Simulation summary

Task: estimate the r2SCAN+D3(BJ) result for monoclinic Ta4Se3S5 (#8) (Cm site ordering, fraction of unlike pairs = 58%).
Answer: a-axis length 11.78 Å, unit-cell edge length b 6.809 Å, lattice constant c 7.434 Å, crystallographic density Dx 7.443 g/cc, mean distance to the closest neighbouring atom 2.493 Å and angle β between the conventional lattice vectors a and c 123.0 °

Task: estimate the HSE06 result for triclinic Mg5ZnS2Se2Te2 (#1).
Answer: a-axis length 7.282 Å, unit-cell edge length b 7.283 Å, lattice constant c 7.340 Å, crystallographic density Dx 3.450 g/cc and mean distance to the closest neighbouring atom 2.505 Å

Q: What does r²SCAN give for TaNbN2 (Cm) (at 3 GPa)?
A: The a-axis length is 13.24 Å, the unit-cell edge length b is 3.146 Å, the lattice constant c is 5.433 Å, the crystallographic density Dx is 9.709 g/cc, the mean distance to the closest neighbouring atom is 1.966 Å and the minimum distance from N to its nearest neighbors is 1.957 Å.

Task: estimate the r²SCAN result for Mo(Nb) (16-fold site) in hexagonal Nb (#194) (sublattice concentration 1/36).
Answer: a-axis length 5.477 Å, lattice constant c 8.619 Å, average bond length at the dopant site (16 nearest neighbors) 3.193 Å and lattice volume change on a per-atom basis -0.374 %

Task: estimate the r2SCAN+rVV10 result for monoclinic Sn2Ge6Se7Te (#6).
Answer: a-axis length 9.152 Å, unit-cell edge length b 3.920 Å and lattice constant c 11.26 Å

Q: What does r²SCAN give for tetragonal Ba8Mg (#139)?
A: The a-axis length is 14.55 Å, the lattice constant c is 5.007 Å, the crystallographic density Dx is 3.520 g/cc, the mean distance to the closest neighbouring atom is 4.073 Å and the shortest interatomic distance d_min is 3.963 Å.

In the lab, C2H3N (Cmc21) shows a = 6.187, b = 5.282, c = 7.887 Å (206 K, diffraction, on the paper's own axes).
Q: What does HSE06+D3 give for beta-acetonitrile (C2H3N) (#36) (uniaxial strain ∥ [010]: +3%) (remark: doubtful: two programs disagree under rVV10)?
A: The a-axis length is 5.942 Å.

When AgNCO (Cmcm) is measured, a = 3.88, b = 10.752, c = 5.804 Å (crystal structure redetermination, on the paper's own axes) and the density is 4.107 g/cm³ (orthorhombic, single crystal, X-ray density, X-ray diffraction).
Q: What does r2SCAN+rVV10 give for orthorhombic AgNCO (#63)?
A: The a-axis length is 3.564 Å, the unit-cell edge length b is 10.99 Å, the lattice constant c is 5.843 Å, the crystallographic density Dx is 4.352 g/cc and the mean distance to the closest neighbouring atom is 1.435 Å.

Q: What does HSE06 give for tetragonal Pb2TiO4 (#139) (at a pressure of 6 GPa)?
A: The a-axis length is 3.848 Å, the lattice constant c is 12.69 Å, the crystallographic density Dx is 9.300 g/cc, the mean distance to the closest neighbouring atom is 2.095 Å, the minimum distance from O to its nearest neighbors is 1.924 Å and the maximum distance from O to its first-shell neighbors is 1.973 Å.

Q: What does PBEsol give for tetragonal CuFeBi (#129) (uniaxial strain ∥ [001]: +0.8%)?
A: The a-axis length is 3.918 Å, the lattice constant c is 6.588 Å, the crystallographic density Dx is 10.78 g/cc, the mean distance to the closest neighbouring atom is 2.619 Å, the minimum distance from Cu to its nearest neighbors is 2.524 Å and the maximum distance from Cu to its first-shell neighbors is 2.945 Å.

Q: What does r²SCAN give for RbNaCdS2 (I-4m2)?
A: The a-axis length is 4.367 Å, the lattice constant c is 13.94 Å, the crystallographic density Dx is 3.560 g/cc and the mean distance to the closest neighbouring atom is 2.847 Å.

Q: What does r²SCAN give for Si substituting for As (site 1 of 2) in Al5As2Sb3 (Cm) (1 in 6)?
A: The a-axis length is 14.03 Å, the unit-cell edge length b is 4.207 Å, the lattice constant c is 10.36 Å, the average bond length at the dopant site (4 nearest neighbors) is 2.452 Å and the lattice volume change on a per-atom basis is 0.041 %.

Task: estimate the r²SCAN result for orthorhombic Ni6Cu5Al (#71) (uniaxial strain ∥ [010]: +1%).
Answer: a-axis length 3.575 Å, unit-cell edge length b 6.934 Å, lattice constant c 10.68 Å, crystallographic density Dx 8.743 g/cc, mean distance to the closest neighbouring atom 2.474 Å and minimum distance from Ni to its nearest neighbors 2.466 Å

Task: estimate the r²SCAN result for HfZrCo2Zn (Imm2) (+1.5% uniaxial strain along [010]).
Answer: a-axis length 4.010 Å, unit-cell edge length b 5.256 Å, lattice constant c 7.356 Å, crystallographic density Dx 9.704 g/cc, mean distance to the closest neighbouring atom 2.472 Å and minimum distance from Hf to its nearest neighbors 2.616 Å

Task: estimate the r2SCAN+D3(BJ) result for hexagonal W2MoSe6 (#187).
Answer: a-axis length 3.300 Å, lattice constant c 20.16 Å, crystallographic density Dx 8.189 g/cc, mean distance to the closest neighbouring atom 2.529 Å, minimum distance from Mo to its nearest neighbors 2.526 Å and maximum distance from Mo to its first-shell neighbors 2.526 Å

Task: estimate the r²SCAN result for tetragonal IrAl3 (#136).
Answer: a-axis length 6.563 Å, lattice constant c 6.364 Å, crystallographic density Dx 6.620 g/cc, mean distance to the closest neighbouring atom 2.444 Å and shortest interatomic distance d_min 2.431 Å

In the lab, TiAg (P4/nmm) shows a = 2.903 Å.
Task: estimate the RPBE result for B11 TiAg (#129).
Answer: a-axis length 2.951 Å and lattice constant c 8.320 Å

Q: What does HSE06 give for rhombohedral Cs3TlF4 (#160) (under biaxial strain of +2% in the (0001) plane)?
A: The a-axis length is 8.716 Å, the lattice constant c is 10.19 Å, the crystallographic density Dx is 5.048 g/cc, the mean distance to the closest neighbouring atom is 2.730 Å, the minimum distance from Tl to its nearest neighbors is 2.431 Å and the maximum distance from Tl to its first-shell neighbors is 2.431 Å.

Measurements on C (Fd-3m) find a = 3.567 Å (diamond, natural diamond).
Q: What does revPBE+D3 give for diamond (C)?
A: The a-axis length is 3.554 Å.

Task: estimate the PBEsol result for monoclinic Ga2Ge2Te7 (#12).
Answer: a-axis length 8.013 Å, unit-cell edge length b 14.01 Å, lattice constant c 7.156 Å, crystallographic density Dx 4.922 g/cc, mean distance to the closest neighbouring atom 2.654 Å and angle β between the conventional lattice vectors a and c 98.45 °

Measurements on Hf5Ge3 (hexagonal, P63/mcm) at ambient pressure find a = 7.9 Å.
Task: estimate the r²SCAN result for hexagonal Hf5Ge3 (#193) (at a pressure of 16 GPa).
Answer: a-axis length 7.718 Å, lattice constant c 5.332 Å, crystallographic density Dx 13.40 g/cc, mean distance to the closest neighbouring atom 2.652 Å, minimum distance from Ge to its nearest neighbors 2.648 Å and maximum distance from Ge to its first-shell neighbors 3.150 Å

Measurements on Ba2BiFeS5 (Pnma) find a = 12.121, b = 8.913, c = 8.837 Å (293 K, diffraction, on the paper's own axes).
Q: What does PBE+D3 give for orthorhombic Ba2BiFeS5 (#62)?
A: The a-axis length is 11.993 Å, the unit-cell edge length b is 8.883 Å and the lattice constant c is 8.625 Å.

Task: estimate the r²SCAN result for Ba2YZrO6 (C2/m) (+1.2% biaxial strain in the (001) plane).
Answer: a-axis length 10.64 Å, unit-cell edge length b 6.142 Å, lattice constant c 6.092 Å, crystallographic density Dx 5.675 g/cc, mean distance to the closest neighbouring atom 2.244 Å and minimum distance from Zr to its nearest neighbors 2.103 Å

Q: What does r²SCAN give for Hf(Zr) (8-fold site) in trigonal Zr5Ge3O (#162) (sublattice concentration 1/30)?
A: The a-axis length is 7.999 Å, the lattice constant c is 5.616 Å, the average bond length at the dopant site (8 nearest neighbors) is 2.808 Å and the lattice volume change on a per-atom basis is -0.132 %.

Task: estimate the r²SCAN result for YNiCuZn (R3m) (+1% uniaxial strain along [11-20]).
Answer: a-axis length 4.158 Å, lattice constant c 13.48 Å, crystallographic density Dx 6.778 g/cc, mean distance to the closest neighbouring atom 2.515 Å, minimum distance from Ni to its nearest neighbors 2.427 Å and maximum distance from Ni to its first-shell neighbors 2.993 Å

Task: estimate the r²SCAN result for vanadium incorporated on the Zn sublattice in cubic ZnTe (#216) (sublattice concentration 1/16).
Answer: a-axis length 6.128 Å, average bond length at the dopant site (4 nearest neighbors) 2.711 Å and lattice volume change on a per-atom basis 0.682 %

Q: What does r²SCAN give for monoclinic Hf2NiAs (#11)?
A: The a-axis length is 5.256 Å, the unit-cell edge length b is 3.647 Å, the lattice constant c is 7.536 Å, the crystallographic density Dx is 11.95 g/cc, the mean distance to the closest neighbouring atom is 2.534 Å and the As–neighbour distance averaged over the 2 closest atoms is 2.397 Å.

Task: estimate the r²SCAN result for tetragonal Cu2HgPbS4 (#121) (under biaxial strain of -1% in the (001) plane).
Answer: a-axis length 5.571 Å, lattice constant c 11.37 Å, crystallographic density Dx 6.239 g/cc, mean distance to the closest neighbouring atom 2.365 Å, minimum distance from S to its nearest neighbors 2.292 Å and maximum distance from S to its first-shell neighbors 2.602 Å

Task: estimate the r²SCAN result for orthorhombic InTaO4 (#65).
Answer: a-axis length 6.754 Å, unit-cell edge length b 6.981 Å, lattice constant c 3.144 Å, crystallographic density Dx 8.059 g/cc, mean distance to the closest neighbouring atom 2.004 Å and minimum distance from In to its nearest neighbors 2.119 Å

In experiments on TaGe2 (P6422), a = 4.958, c = 6.751 Å (CrSi2 type) and the density is 11.28 g/cm³ (CrSi2 type, pycnometric).
Q: What does r²SCAN give for C40 TaGe2 (#181)?
A: The a-axis length is 4.972 Å, the lattice constant c is 6.743 Å, the crystallographic density Dx is 11.26 g/cc, the mean distance to the closest neighbouring atom is 2.660 Å and the shortest interatomic distance d_min is 2.653 Å.

Task: estimate the r²SCAN result for O(N) (next to 4 Ga and 2 Sc) in monoclinic Sc2Ga2AlN5 (#12) (sublattice concentration 1/15).
Answer: a-axis length 10.11 Å, unit-cell edge length b 3.036 Å, lattice constant c 7.472 Å, average bond length at the dopant site (6 nearest neighbors) 2.224 Å and lattice volume change on a per-atom basis -0.057 %

Q: What does r²SCAN give for Pb7SSe5Te (R3m)?
A: The a-axis length is 4.385 Å, the lattice constant c is 75.12 Å, the crystallographic density Dx is 7.986 g/cc and the mean distance to the closest neighbouring atom is 3.083 Å.